DFT results

BEEF-vdW gives NbTaBa2O6 [No. 123] (superlattice with a 1 + 1 repeat) a density of states N(E) averaged over approximately EF ± 0.4 eV of 0.271 states/eV per atom. DFT (PBEsol) predicts that a neutral Ir vacancy in Sr2IrZn [R3m] (28-atom cell) has a density of states N(E) averaged over approximately EF ± 0.4 eV of 0.601 states/eV per atom. rev-vdW-DF2 gives Ga4Cu3La [No. 123] a density of states N(E) averaged over approximately EF ± 0.4 eV of 0.442 states/eV per atom. SOGGA predicts that Ba3SrFe2Se9 [P3m1] (at 3 GPa) (remark: not the ground state) has a density of states N(E) averaged over approximately EF ± 0.4 eV of 0.742 states/eV per atom and a max. atomic spin moment ms of 2.814 μ_B. r2SCAN meta-GGA predicts that a Li_{In} center in In2Pt [No. 225] (on 1 of 16 sublattice sites) has a density of states N(E) averaged over approximately EF ± 0.4 eV of 0.370 states/eV per atom. LDA (VWN) gives NbWS2Se2 [P-3m1] a density of states N(E) averaged over approximately EF ± 0.4 eV of 0.389 states/eV per atom. DFT (PBEsol) gives a Sn_{V} center in rutile VO2 (on 1 of 8 sublattice sites) a density of states N(E) averaged over approximately EF ± 0.4 eV of 0.478 states/eV per atom, a degree of spin polarisation around EF of 69.25 %, a net magnetic moment of the simulation cell (spin only) of 6.994 μ_B and a max. atomic spin moment ms of 1.006 μ_B. r2SCAN meta-GGA predicts that Ca2NbO3 [C2/m] (remark: doubtful: a missing or small moment may come from starting with too little spin, or none) has a density of states N(E) averaged over approximately EF ± 0.4 eV of 0.418 states/eV per atom. vdW-DF-cx gives Co4IrNb [No. 216] a density of states N(E) averaged over approximately EF ± 0.4 eV of 1.397 states/eV per atom, a degree of spin polarisation around EF of -48.17 % and a max. atomic spin moment ms of 1.336 μ_B. TM predicts that ordered Sn3Te0.5Se0.5 [No. 25] (+1.6% equibiaxial strain in (010), other strain components zero) (remark: doubtful) has a density of states N(E) averaged over approximately EF ± 0.4 eV of 0.401 states/eV per atom. DFT (PBEsol) gives Ga substituting for Si in Sc7Si2Te2 [Imm2] (1 in 6) a density of states N(E) averaged over approximately EF ± 0.4 eV of 1.015 states/eV per atom. vdW-DF predicts that NbSeS [No. 156] (superlattice with a 1 + 1 repeat) has a density of states N(E) averaged over approximately EF ± 0.4 eV of 0.563 states/eV per atom. WC predicts that WTa2B6 [No. 166] has a density of states N(E) averaged over approximately EF ± 0.4 eV of 0.370 states/eV per atom. GFN1-xTB (tight binding) predicts that PbGe5C2 [Pmm2] has a density of states N(E) averaged over approximately EF ± 0.4 eV of 0.066 states/eV per atom and an ω_max(Γ) of the simulation cell of 559.5 cm-1. DFT-LDA predicts that Ti6Mo2CuNi3 [I4mm] has a density of states N(E) averaged over approximately EF ± 0.4 eV of 1.110 states/eV per atom. optB88-vdW gives CrVTi10 [No. 189] (superlattice with a 1 + 1 repeat) a density of states N(E) averaged over approximately EF ± 0.4 eV of 1.475 states/eV per atom, a degree of spin polarisation around EF of 10.08 % and a max. atomic spin moment ms of 2.604 μ_B. DFT-LDA gives D03 Fe3Ga [Fm-3m] a density of states N(E) averaged over approximately EF ± 0.4 eV of 0.911 states/eV per atom, a degree of spin polarisation around EF of -35.84 % and a max. atomic spin moment ms of 2.447 μ_B. As measured, it has an ordered moment of 2.5 μB (for Fe). DFT (PBEsol) gives a Ru_{Al} center (site 1 of 3) in h-Al2Ti (Ru doping level: 12.5%) a density of states N(E) averaged over approximately EF ± 0.4 eV of 0.713 states/eV per atom. r2SCAN meta-GGA predicts that NiCoHf2Si2Ge2 [No. 6] (Pm atomic arrangement with 75% mixed pairs) has a density of states N(E) averaged over approximately EF ± 0.4 eV of 0.386 states/eV per atom. HSEsol predicts that CdMnGe [P4/nmm] has a density of states N(E) averaged over approximately EF ± 0.4 eV of 0.252 states/eV per atom and a max. atomic spin moment ms of 4.236 μ_B. r2SCAN meta-GGA gives a Sn_{Nb} center in Nb4N5 [No. 87] (on 1 of 16 sublattice sites) a density of states N(E) averaged over approximately EF ± 0.4 eV of 0.202 states/eV per atom. r2SCAN meta-GGA gives In2YBa [No. 123] a density of states N(E) averaged over approximately EF ± 0.4 eV of 0.606 states/eV per atom. DFT-LDA gives a S_{N} center (site 2 of 2) in Ga6N2PAs3 [No. 1] (on 1 of 4 sublattice sites) a density of states N(E) averaged over approximately EF ± 0.4 eV of 0.102 states/eV per atom. DFT (PBEsol) predicts that Sc2Zn3In3 [Pmmm] has a density of states N(E) averaged over approximately EF ± 0.4 eV of 0.479 states/eV per atom.